Calculated properties

When SrAcOsO6 in P-31c is calculated with HSE06, the theoretical least direct gap is 1.08 eV.

When Ca3TeO6 (tricalcium tellurate) in P2_1/c is calculated with GW (G0W0@r2SCAN), the theoretical least direct gap is 6.64 eV, the quasiparticle weight at valence top is 0.78, the quasiparticle weight at conduction bottom is 0.83, the theoretical band gap with spin-orbit coupling is 6.34 eV and the theoretical least direct gap with spin-orbit coupling is 6.64 eV.

We ran HSE06 on C4H14F2N2O10P2U2 in P-1 and found that its theoretical least direct gap is 4.49 eV, its theoretical band gap with spin-orbit coupling is 4.33 eV and its theoretical least direct gap with spin-orbit coupling is 4.35 eV.

We ran HSE06 on HgBr2 (mercury dibromide) in Fd-3m and found that its theoretical least direct gap is 2.81 eV. When HgBr2 (Cmc21) is measured, the band gap is 3.3 eV.

We ran HSE06 on Cs3AgF6 in I4/mmm and found that its theoretical least direct gap is 2.19 eV.

When SrTe2F10 in C2/c is calculated with r2SCAN+rVV10, the theoretical least direct gap is 5.74 eV and the theoretical band gap with spin-orbit coupling is 5.50 eV.

When CSe2 (carbon diselenide) in Cmce (no spin) is calculated with r2SCAN+rVV10, the theoretical least direct gap is 2.26 eV.

When SrNdCuS3 in Pnma is calculated with HSE06 (remark: 4f levels left out), the theoretical least direct gap is 2.11 eV. When it is measured, the band gap is 1.94 eV (powder, diffuse reflectance).

We ran r2SCAN on NiAl2S4 in Imma and found that its theoretical least direct gap is 0.34 eV.

When alpha-NaVO3 in C2/c is calculated with r2SCANh, the theoretical least direct gap is 4.62 eV. Experimentally, it has a band gap of 3.1 eV (powder, 295 K, diffuse reflectance).

When ordered K0.5Na0.5TlI2 in P2/m is calculated with HSE06, the theoretical least direct gap is 3.51 eV, the theoretical band gap with spin-orbit coupling is 3.16 eV and the theoretical least direct gap with spin-orbit coupling is 3.16 eV.

We ran r2SCANh on K2PtAs2 in Cmcm and found that its theoretical least direct gap is 1.07 eV, its theoretical band gap with spin-orbit coupling is 1.06 eV, its density is 4.99 g/cm³ and its energy above competing phases is -13 meV/atom.

When NaLi2CeCl6 in R3 is calculated with HSE06, the theoretical least direct gap is 4.85 eV.

When CsIn2TiBr6 in Cm is calculated with HSE06, the theoretical least direct gap is 1.19 eV.

We ran HSE06 on C12H8Cl2N2 in P2_1/c and found that its theoretical least direct gap is 2.98 eV and its theoretical band gap with spin-orbit coupling is 2.98 eV.

When Pb5Ga3F19 in I4cm is calculated with HSE06, the theoretical least direct gap is 6.36 eV, the theoretical band gap with spin-orbit coupling is 5.80 eV and the theoretical least direct gap with spin-orbit coupling is 5.89 eV.

When RbNa2AuO2 in Pnnm is calculated with r2SCAN, the theoretical least direct gap is 2.61 eV and the theoretical band gap with spin-orbit coupling is 2.36 eV.

When Ag2AuAsSe4 in I-4 is calculated with HSE06, the theoretical least direct gap is 0.06 eV and the theoretical band gap with spin-orbit coupling is 0.00 eV.

We ran r2SCAN+U on GaCrVO6 in P4_2nm and found that its theoretical least direct gap is 0.33 eV.

When SrZn2P2 in I4/mmm is calculated with r2SCAN, the theoretical least direct gap is 0.93 eV. When SrZn2P2 (P-3m1) is measured, the smallest direct gap is 1.89 eV (powder, diffuse reflectance).

When VF3·3H2O in R3m is calculated with HSE06, the theoretical least direct gap is 3.96 eV.

When UAmO4 in R-3m is calculated with HSE06, the theoretical least direct gap is 2.44 eV.

When Mg2CdTeSe2 in Cmc21 is calculated with HSE06, the theoretical least direct gap is 2.82 eV and the theoretical band gap with spin-orbit coupling is 2.63 eV.

When BaGeSe3 in Cmce is calculated with HSE06, the theoretical least direct gap is 1.87 eV and the theoretical band gap with spin-orbit coupling is 1.66 eV.